Computed values

HSE06 run on Sr2BeZrS5 in Cmc21 finished: computed least direct gap = 1.83 eV, computed band gap with spin-orbit coupling = 1.72 eV
HSE06 run on Na2(O2)Cl in C2/m finished: computed least direct gap = 2.50 eV
r2SCAN run on RbLiSeO4 in P63 finished: computed least direct gap = 4.91 eV
HSE06 run on Y2CdF8 in C2/m finished: computed least direct gap = 7.58 eV, computed band gap with spin-orbit coupling = 7.47 eV
HSE06 run on ScPSe3S in P-1 finished: computed least direct gap = 2.07 eV, computed band gap with spin-orbit coupling = 1.98 eV
HSE06 run on Li4UO5 in I4/m finished: computed least direct gap = 4.11 eV
HSE06 run on Rb3CeSc2S6 in C2/m finished: computed least direct gap = 2.66 eV
rVV10 run on mullite-type Bi2Ga4O9 finished: computed least direct gap = 2.65 eV; vs measured: band gap 2.75 eV (powder)
HSE06 run on Cs2Sr3Ti4O11F2 in Amm2 finished: computed least direct gap = 4.00 eV
HSE06 run on KCaNdCl6 in P-31c (remark: 4f levels left out) finished: computed least direct gap = 6.50 eV
r2SCAN run on KAgHfF6 in P312 finished: computed least direct gap = 3.84 eV, computed band gap with spin-orbit coupling = 3.71 eV
HSE06 run on Ca7Mg2N6 in C2/m finished: computed least direct gap = 2.18 eV, computed band gap with spin-orbit coupling = 2.12 eV